DFT results

cesium scandium bromide (Cs3Sc2Br9) (P63/mmc, #194)
functional: r²SCAN+rVV10
volume per atom: 34.1 Å3/atom

copper zirconium nitride (CuZr2N3) (Pnma, #62)
functional: r2SCAN meta-GGA
E_form: -1.19 eV atom⁻¹

TiTa2Fe3 intermetallic (P4/mmm, #123)
functional: AM05
electronic density of states near the Fermi level (within about 0.4 eV): 0.848 states/eV per atom
near-EF spin polarization: 50.52 %
maximum site-projected spin moment: 1.043 μB

PtCuAl6 intermetallic (P4/mmm, #123), at p = 3 GPa
functional: DFT (PBEsol)
electronic density of states near the Fermi level (within about 0.2 eV): 0.356 states/eV per atom

rubidium terbium neptunium sulfide (Rb3Tb3NpS8) (R-3m, #166)
functional: r²SCAN+rVV10
E_form: -2.10 eV atom⁻¹

La5Sn3 (P63/mcm)
functional: r2SCAN meta-GGA
magnetisation μ0M: 0.12 T
DOS spin polarization at EF: 63 %

MgZrB2O6 (R-3, #148)
functional: r2SCAN meta-GGA
rms displacement of O along c at 298 K: 0.086 angstrom
square root of the mean-square displacement (MSD) of O along an axis normal to c at 298 K: 0.070 angstrom

zirconium telluride (ZrTe) (P4/nmm, #129), 2D form, thickness of 3 layers
functional: vdW-DF3-opt2
cleavage energy Ecl: 0.65 J/m²

ZnS0.1875Te0.8125/MgS0.0625Se0.9375 on InP(001)
functional: HSE06 + spin-orbit coupling
band offset CBM(MgS0.0625Se0.9375) − CBM(ZnS0.1875Te0.8125): -0.072 eV
band offset VBM(ZnS0.1875Te0.8125) − VBM(MgS0.0625Se0.9375): 1.747 eV
computed bandgap of ZnS0.1875Te0.8125: 1.869 eV
computed bandgap of MgS0.0625Se0.9375: 3.544 eV

LaPtCuSn2 intermetallic (P21/m, #11), neutral copper-site vacancy (VCu), Cu-rich
functional: r2SCAN meta-GGA
defect formation enthalpy ΔHf: 0.59 eV

Nb4Co3Ni3Ga2 (Pm)
functional: DFT (PBEsol)
E_form: -0.33 eV atom⁻¹

cesium strontium tin selenide (Cs2SrSn2Se4) (C2/m, #12)
functional: HSE06 hybrid DFT
lattice parameter along the a axis: 18.52 angstrom
b-axis length: 4.290 angstrom
c-axis length: 9.153 angstrom

La3Sb2Se (Fddd, #70)
functional: r²SCAN+rVV10
La 5d orbital occupancy per atom: 2.0
La 4f orbital occupancy per atom: 0.2
centroid of the occupied La 4f PDOS (EF = 0): -2.02 eV
Sb 5s orbital occupancy per atom: 1.5
centroid of the occupied Sb 5s PDOS (EF = 0): -9.15 eV
Sb 5p orbital occupancy per atom: 3.7

cubic CdSe(110) with a hexagonal VB2(10-12) overlayer
functional: r²SCAN+rVV10
smallest cross-interface atomic separation: 2.27 angstrom
interface dipole: -0.602 eV

Ba7Mn(BO3)6 (R-3)
functional: HSE06 hybrid DFT
computed Eg^dir: 3.01 eV

calcium ruthenium boride (Ca2Ru5B4) (Fmmm, #69)
functional: r2SCAN meta-GGA
mean net atomic charge of Ca from Bader analysis: 1.40 e
mean net atomic charge of Ru from Bader analysis: -0.31 e
mean net atomic charge of B from Bader analysis: -0.31 e

MgGeO3 (P21/m, #11)
functional: r²SCAN+rVV10
Ge 4s orbital occupancy per atom: 0.5
germanium 4s band centre (filled states only, valence band top at zero): -6.88 eV
Ge 4p orbital occupancy per atom: 1.0
germanium 4p band centre (filled states only, valence band top at zero): -3.77 eV
O 2p orbital occupancy per atom: 5.2
oxygen 2p band centre (filled states only, valence band top at zero): -2.04 eV

NiPdAl2 (P4/mmm)
functional: r2SCAN meta-GGA
volume-normalised absorption cross-section of a small spherical particle in water over 400–700 nm: 24 μm²/μm³
volume-normalised absorption cross-section of a small spherical particle in water over 700–1350 nm: 6.3 μm²/μm³

sodium cobalt neptunium sulfide (NaCoNp2S4) (Cmcm, #63)
functional: r2SCAN meta-GGA
Co 3d orbital occupancy per atom: 7.7
cobalt 3d band centre (filled states only, valence band top at zero): -2.41 eV
Np 6d orbital occupancy per atom: 2.1
Np 5f orbital occupancy per atom: 4.2
neptunium 5f band centre (filled states only, valence band top at zero): -0.94 eV
S 3p orbital occupancy per atom: 4.7

hcp Ru (P63/mmc), +1% uniaxial strain along [1-100]
functional: HSE06 hybrid DFT
min. optical phonon freq. at Γ (imag. as negative): 210.9 1/cm

Al6PdCuLa6Si4 (P-62m, #189)
functional: r2SCAN meta-GGA
volume per atom: 22.2 Å3/atom

Hf2O(AsO4)2 (C2/m)
functional: r2SCAN meta-GGA
Hf 5d orbital occupancy per atom: 1.7
hafnium 5d band centre (filled states only, valence band top at zero): -3.19 eV
As 4s orbital occupancy per atom: 0.5
arsenic 4s band centre (filled states only, valence band top at zero): -8.33 eV
As 4p orbital occupancy per atom: 1.1
arsenic 4p band centre (filled states only, valence band top at zero): -4.65 eV

(11-20)-oriented Al5As3Sb2 surface (R3m, #160), 8.3 Å thick film
functional: DFT (PBEsol)
computed min. direct gap: 1.116 eV

GeO2 (P41212, #92), spin polarisation off
functional: r²SCAN+rVV10
volume per atom: 14.0 Å3/atom
measured: GeO2 (P42/mnm): volume 9.23 Å³/atom (diffraction)